Simulation summary

compound, space group, system, theory, remark, result, expt.
PtSe, No. 225, -, BEEF-vdW, -, V/N 19 Å³/atom, -
AgMgFeF6, No. 163, -, HSE06 hybrid DFT, the magnetic order is undecided, largest site-resolved magnetic moment 4.12 μB; J_s 0.00 T; min(E_non-FM) − E_FM 0.0 meV per magnetic atom, -
Sc4NCl6, No. 55, -, r2SCAN meta-GGA, -, width of the hyperbolic frequency range 1.14 eV; mean imaginary dielectric constant ε₂ due to interband transitions at wavelengths of 800 to 2500 nm 3.1, -
GdSeF, P4/nmm, -, r2SCAN meta-GGA, -, E_hull 0.0 meV atom⁻¹; cohesive energy 5.63 eV per atom; ρ_calc 7.71 g/cm³, -
C7H6CuIN4, No. 5, valence-band holes, HSE06 + SOC, "The holes are so heavy that they may hop rather than move in bands, which the calculation assumes", Seebeck coefficient at 600 K and a carrier concentration of 1e+18 cm⁻³ 731 μV K⁻¹; Seebeck coefficient at 600 K and a carrier concentration of 1e+19 cm⁻³ 533 μV K⁻¹; Seebeck coefficient at 600 K and a carrier concentration of 1e+20 cm⁻³ 334 μV K⁻¹; Seebeck coefficient at 600 K and a carrier concentration of 1e+21 cm⁻³ 136 μV K⁻¹, -
SiNF, Pmn21, "(010) surface, ending in F over Si, from the bulk band edges", r2SCAN+rVV10, -, conduction band minimum below the vacuum level 2.6 eV, -
Laves phase RbBi2, -, -, rVV10, -, heat of formation -0.4 eV per atom, -
GaGeO3, No. 162, valence-band holes, r2SCAN + SOC, -, maximum S²σ/τ at 300 K 18 ×10¹⁰ W/(m K² s); maximum S²σ/τ at 600 K 48 ×10¹⁰ W/(m K² s); maximum S²σ/τ at 900 K 69 ×10¹⁰ W/(m K² s), -
Ca3LaTe4, No. 139, -, r2SCAN+rVV10, -, width of the hyperbolic frequency range 0.00 eV; mean imaginary dielectric constant ε₂ due to interband transitions at wavelengths of 800 to 2500 nm 0.85, -
HfTa2SiGe, No. 26, -, r2SCAN meta-GGA, -, transverse acoustic velocity v_T in polycrystalline form 3.071 km s⁻¹; Debye temperature (elastic) 397.1 K, -
ErMoB4, No. 55, -, r2SCAN shifted to the HSE06 gap, -, static index of refraction (electronic only) 5.34; high-frequency dielectric constant ε_∞ 28.5; RI at 589 nm 3.84; optical birefringence (λ → ∞) 0.473; birefringence Δn at 589 nm 0.290; direct absorption onset at α = 1 μm⁻¹ 0.68 eV, -
orthorhombic perovskite YScO3, -, "chlorine substituting for oxygen, direct coordinates 0.44 0.25 0.63, Wyckoff symbol 4c", r2SCAN with HSE06 band edges, further charges may be stable, unpaired-spin count for q = +1 0.00; unpaired-spin count for q = 0 1, -
CaMgSF2, No. 99, -, PET-MAD-S 1.6 (machine-learned potential), -, lowest optical phonon frequency at Γ (imaginary shown as negative) 134.0 cm-1; Tr(κ_L)/3 at 300 K 6.537 W m-1 K-1; κ_lat ⊥ c at 300 K 7.276 W m-1 K-1; c-axis component of the lattice thermal conductivity tensor at 300 K 5.059 W m-1 K-1; average κ_L at 300 K (isotopically pure) 6.588 W m-1 K-1, -
BaMnCoP2, No. 119, -, r2SCAN meta-GGA, -, d ln μ/d ln V of the magnetic moment μ 1.41; inverse volume compressibility 62.4 GPa, -
CrRhPt2, No. 139, -, r2SCAN meta-GGA, -, Drude plasma frequency 4.99 eV; rms Fermi velocity ⟨v_F²⟩^(1/2) 3.59 ×10⁵ m/s; ρ·λ 8.06 ×10⁻¹⁶ Ω m²; minimum plasma energy ħω_p 4.27 eV; Drude plasma energy (maximum over directions) 5.31 eV; ρλ product along the best axis 7.26 ×10⁻¹⁶ Ω m², -
Cu2BeSiS4, No. 121, silicon vacancy, r2SCAN with HSE06 band edges, further charges may be stable, (−1/0) CTL above the VBM 0.89 eV; (−1/0) CTL below the CBM 1.82 eV; (−2/−1) CTL above the VBM 1.39 eV; (−2/−1) CTL below the CBM 1.32 eV; (−3/−2) CTL above the VBM 1.86 eV; (−3/−2) CTL below the CBM 0.85 eV, -
chalcostibite CuSbS2, -, -, HSE06 hybrid DFT, -, computed smallest direct gap 1.68 eV, "smallest direct gap = 1.6 eV (300 K, optical absorption)"
Co3N, P6322, "+1.6% biaxial strain in the (10-10) plane, other dimensions held", SevenNet-l3i5 (machine-learned potential), -, total energy per atom referenced to zero strain 5.311 meV atom⁻¹; average in-plane stress (tensile positive) 5.273 GPa, -
NiCr2S4, No. 227, -, r2SCAN meta-GGA, -, local magnetic moment on Ni -1.16 μB; local magnetic moment on Cr 2.68 μB; local magnetic moment on S -0.15 μB, "NiCr2S4 (monoclinic, C2/m): ordered moment = 1.3 μB (for Ni, neutron diffraction), ordered moment = 2 μB (for Cr, neutron diffraction)"
La2In3Bi3, No. 47, -, r2SCAN+rVV10, -, mean Bader effective charge Q_B of La 1.36 e; mean Bader effective charge Q_B of In -0.25 e; mean Bader effective charge Q_B of Bi -0.66 e, -
Bi2CuO3(SO4), No. 15, -, r2SCAN+U, -, S quadrupolar coupling magnitude 1.62 MHz; maximum sulfur nuclear quadrupole resonance (NQR) frequency 0.921 MHz, -
CuMg2F6, No. 136, -, r2SCAN+U, -, average Bader volume of Cu 8.8 Å^3; average Bader volume of Mg 4.5 Å^3; average Bader volume of F 13.5 Å^3, -
EuMnSbF, P4/nmm, at 300 K, r2SCAN meta-GGA, -, median mean free path of heat-carrying phonons 17 nm; median v_g (heat carriers) 1.7 km s⁻¹; median lifetime of heat-carrying phonons 9.9 ps, -
ZnTe, F-43m, at 2 GPa, HSE06 hybrid DFT, -, computed lowest direct bandgap 2.429 eV, "ZnTe (sphalerite, F-43m) at ambient pressure: band gap = 2.25 eV (at Γ)"
La3BO3N2, No. 62, -, r2SCAN meta-GGA, -, V/N 14 Å³/atom, -
Ne, No. 225, -, rVV10, -, Poisson's ratio (Hill) 0.300, -
SrAu2Bi4, Cmmm, -, r2SCAN+rVV10, -, real permittivity ε′ at 633 nm -14; absorptive part ε_2 of the complex permittivity for 633 nm light 13, -
o-HfO2, No. 29, indium substituting for hafnium, PBE0, -, (−1/0) CTL above the VBM 0.99 eV, -
2H-WS2, No. 194, -, r2SCAN+rVV10 shifted to the HSE06 gap, -, "n(E ⊥ c) at 589 nm 4.23; n (E ∥ c, λ = 589 nm) 2.98", "refractive index = 3.75 (at 1550 nm, in the basal plane, spectroscopic ellipsometry), refractive index = 2.44 (layered, uniaxial, at 1550 nm, along c, spectroscopic ellipsometry)"
C16H12Br2CuN4, No. 2, -, r2SCAN+rVV10, -, E_hull 227 meV atom⁻¹; cohesive energy 5.11 eV per atom; ρ_calc 2.13 g/cm³, -
KSrVF6, No. 163, -, r2SCAN + SOC, -, m_L(V) with spins along the c direction -0.025 μB; V orbital magnetic moment (spin quantization axis along [1 −1 0]) -0.040 μB, -
BaIn2Te2Se2, Cccm, at 600 K, r2SCAN+rVV10, -, lattice contribution to the thermal conductivity 0.73 W m-1 K-1; lattice contribution to thermal conductivity in the isotopically pure limit 0.73 W m-1 K-1; κ_L at 100 nm grain size 0.60 W m-1 K-1; lattice thermal diffusivity α_L 0.62 mm²/s; ρc_v 1.18 MJ/(m³ K); specific-heat-weighted anharmonic phonon linewidth in percent of frequency 5.1, -